First-principles data

NbAg<sub>2</sub>Cu (space group P4/mmm, tetragonal) by LDA → maximum local spin moment 0.000 μB
titanium nickel tin (TiNiSn) (space group F-43m, cubic), constrained to the ZrNiSn lattice by r2SCAN → maximum local spin moment 0.000 μB, Poisson's ratio (Hill) 0.217, longitudinal wave velocity of the polycrystalline aggregate 4.950 km s⁻¹, transverse elastic wave velocity in the polycrystal 2.977 km s⁻¹, Debye temperature (elastic) 367.0 K; vs measured: unstrained TiNiSn (F-43m): Debye temperature = 417 K (calorimetric, low-temperature specific heat); unstrained TiNiSn (half-Heusler, F-43m): Poisson's ratio = 0.271 (polycrystal, hot-pressed)